formula & space group & method & result & measured \\
\hline
TiSi$_{4}$C$_{5}$ & I-4, tetragonal & PET-OMAD-S (machine-learned potential) & lowest optical phonon at the zone centre (negative if imaginary) 276.2 cm⁻¹; mean linear thermal expansion coefficient at 300 K 2.336 10⁻⁶/K; mean Grüneisen parameter at 300 K 0.614; heat capacity at constant pressure at 300 K 149.6 J/(mol K); entropy at 298.15 K 104.7 J/(mol K) & - \\
Au2AgSn & Pmmn & r2SCAN meta-GGA & energy above hull 62 meV/atom; cohesive energy 3.29 eV/atom; states at Fermi level 0.26 per eV per atom; unenhanced Sommerfeld coefficient 2.44 mJ/(mol K²); density 13.53 g/cm³; formation energy with spin-orbit coupling -0.033 eV/atom & - \\
CoAl$_{5}$ & P-62m, hexagonal & PBEsol+DMFT & electronic heat capacity coefficient γ 12.498 mJ/(mol K²) & - \\
BiCu$_{3}$Mn$_{4}$O$_{12}$ & Im-3, cubic & r2SCAN+U & energy above hull 17 meV/atom; states at Fermi level 0.14 per eV per atom; unenhanced Sommerfeld coefficient 6.6 mJ/(mol K²); density 6.92 g/cm³; formation energy with spin-orbit coupling -1.476 eV/atom & - \\
RbZn$_{2}$(HPO$_{4}$)(PO$_{4}$) & P-1, triclinic & r2SCAN meta-GGA & vibrational entropy (50 K) 36 J/(mol K); vibrational entropy (100 K) 98 J/(mol K); vibrational entropy (200 K) 202 J/(mol K); vibrational entropy (298 K) 284 J/(mol K); vibrational entropy (600 K) 469 J/(mol K); vibrational entropy (1000 K) 627 J/(mol K) & - \\
Ag$_{2}$CdSiSe$_{2}$S$_{2}$ & Fmm2, orthorhombic & r2SCAN meta-GGA & vibrational entropy (50 K) 64.0 J/(mol K); vibrational entropy (100 K) 134.4 J/(mol K); vibrational entropy (200 K) 237.6 J/(mol K); vibrational entropy (298 K) 308.0 J/(mol K); vibrational entropy (600 K) 440.8 J/(mol K); vibrational entropy (1000 K) 541.6 J/(mol K) & - \\
Sr9Sn3N2 & P-3m1 & r2SCAN, harmonic & ratio of the lowest phonon gap's upper edge to its lower (1 if there is no gap) by r2SCAN 1.08; zero-point energy by r2SCAN 24.3 meV per atom; vibrational entropy at 298 K by r2SCAN 595 J/(mol K) & - \\
HfZrIr4Zn2 & P4/mmm & r2SCAN meta-GGA & energy above hull 0.0 meV/atom; cohesive energy 6.20 eV/atom; states at Fermi level 0.07 per eV per atom; unenhanced Sommerfeld coefficient 1.36 mJ/(mol K²); density 15.63 g/cm³; formation energy with spin-orbit coupling -0.753 eV/atom & - \\
GaAlAs2 & Pmm2 & r2SCAN meta-GGA & lowest optical phonon at the zone centre (negative if imaginary) 59.61 cm⁻¹; mean linear thermal expansion coefficient at 300 K 5.053 10⁻⁶/K; mean Grüneisen parameter at 300 K 0.691; heat capacity at constant pressure at 300 K 90.48 J/(mol K); entropy at 298.15 K 118.44 J/(mol K) & - \\
K$_{2}$TlCu$_{3}$F$_{12}$ & C2/m, monoclinic & r2SCAN meta-GGA & energy above hull 29 meV/atom; cohesive energy 3.59 eV/atom; states at Fermi level 0.07 per eV per atom; unenhanced Sommerfeld coefficient 2.9 mJ/(mol K²); density 4.38 g/cm³; formation energy with spin-orbit coupling -2.136 eV/atom & - \\
CsCl-type YIn & - & r2SCAN meta-GGA & energy above hull 17 meV/atom; cohesive energy 3.86 eV/atom; states at Fermi level 0.46 per eV per atom; unenhanced Sommerfeld coefficient 2.18 mJ/(mol K²); density 6.39 g/cm³ & - \\
Ba5Y & P4/mmm & r2SCAN meta-GGA & energy above hull 114 meV/atom; cohesive energy 2.27 eV/atom; states at Fermi level 0.96 per eV per atom; unenhanced Sommerfeld coefficient 13.56 mJ/(mol K²); density 3.60 g/cm³ & - \\
Ca$_{2}$Pd$_{3}$Au$_{9}$ & C222, orthorhombic & r2SCAN meta-GGA & energy above hull 0.0 meV/atom; cohesive energy 3.82 eV/atom; states at Fermi level 0.21 per eV per atom; unenhanced Sommerfeld coefficient 6.9 mJ/(mol K²); density 13.72 g/cm³; formation energy with spin-orbit coupling -0.447 eV/atom & - \\
Ba$_{3}$FeIr$_{2}$O$_{9}$ & P6$_{3}$/mmc, hexagonal & r2SCAN+U & energy above hull 0.0 meV/atom; states at Fermi level 0.23 per eV per atom; unenhanced Sommerfeld coefficient 8.2 mJ/(mol K²); density 8.13 g/cm³; formation energy with spin-orbit coupling -2.086 eV/atom & - \\
Bi$_{2}$GeTe$_{4}$ & R-3m, rhombohedral & r2SCAN+rVV10 & vibrational entropy (50 K) 73.5 J/(mol K); vibrational entropy (100 K) 166.6 J/(mol K); vibrational entropy (200 K) 279.3 J/(mol K); vibrational entropy (298 K) 347.2 J/(mol K); vibrational entropy (600 K) 468.3 J/(mol K); vibrational entropy (1000 K) 557.2 J/(mol K) & standard entropy 354 J/(mol K) (polycrystal, 298 K, EMF of concentration cells) \\
PdCuO$_{2}$ & R-3m, rhombohedral & PBEsol+DMFT & electronic heat capacity coefficient γ 17.496 mJ/(mol K²) & - \\